DFT results

As measured, Ag7AsS6 (P213) has a = 10.475 Å (diffraction).
Task: estimate the RPBE result for Ag7AsS6 (#198).
Answer: lattice constant a 10.902 Å

Task: estimate the r²SCAN result for TaVSn2 (I4mm).
Answer: lattice constant a 3.324 Å, lattice constant c 15.03 Å, density 9.387 g/cm³, mean distance to the nearest neighbour 2.774 Å, shortest distance from Sn to its first shell of neighbours 2.848 Å and longest distance from Sn to its first shell of neighbours 3.324 Å